Simulation summary

We ran HSE06 on rhombohedral FeNiTi2O6 (R3) and found that its calculated band-gap energy is 1.94 eV.

We ran HSE06 on trigonal NaFeO2 (sodium ferrite) (P3121) and found that its calculated band-gap energy is 4.62 eV.

When ThNF (R-3m) is calculated with TPSS, the calculated band-gap energy is 2.28 eV. Measurements on ThNF (R-3m) find a band gap of 3.0 eV (approximate experimental value).

We ran r²SCAN on Ta5Fe (P4/mmm) (-2.4% biaxial strain in the (100) plane) and found that its calculated band-gap energy is 0.00 eV.

We ran HSE06 on a random mixed crystal of HfxZr1−xSe2 (x = 0.741) (P-3m1) and found that its calculated band-gap energy is 1.09 eV.

We ran HSE06 on orthorhombic V2MoSe8 (Cmm2) and found that its calculated band-gap energy is 0.00 eV.

We ran GW (G0W0 from r2SCAN) on WMo3Se8 (P-6m2) and found that its calculated band-gap energy is 1.30 eV.

We ran rVV10 on monoclinic ordered Sn0.5Ge0.5S0.5Te0.25Se0.25 (Pm) and found that its calculated band-gap energy is 0.82 eV.

When rhombohedral ZnNiO2 (R3m) (spin-parallel state) is calculated with PBEsol, the calculated band-gap energy is 0.00 eV.

We ran AM05 on orthorhombic Hg3BeS2Se2 (Cmm2) (remark: doubtful: the gap is so narrow that the bands may be crossed or inverted) and found that its calculated band-gap energy is 0.13 eV.

We ran HSE06 on a (11-20) film of W2Al (about 13 Å thick ({110} on the underlying cubic axes), with Cu for the outermost Al) and found that its calculated band-gap energy is 0.00 eV.

We ran HSE06 on Ba2YF7 (P21/c) and found that its calculated band-gap energy is 9.21 eV.

When AgHg2InTe4 (I-42m) is calculated with PBEsol, the calculated band-gap energy is 0.00 eV.

When rhombohedral LuCoH6 (R-3m) (+2.25% biaxial (0001) strain at constant perpendicular cell length) is calculated with MS2, the calculated band-gap energy is 2.02 eV.

We ran HSE06 on monoclinic PbYbF7 (P21) and found that its calculated band-gap energy is 4.96 eV.

When orthorhombic PtHfO4 (Pmn21) is calculated with HSE06, the calculated band-gap energy is 2.71 eV.